Computed values

DFT (r2SCAN) gives ordered In₀.₇₅Ga₀.₂₅P in P3m1 a theoretical band gap of 0.88 eV. Experiment gives In0.75Ga0.25P (P63mc) a band gap of 1.6 eV (nanostructure, 10 K, photoluminescence assigned to band-to-band emission). hybrid DFT (HSE06) predicts that KAgZnCl₄ in P2₁/m has a theoretical band gap of 4.70 eV.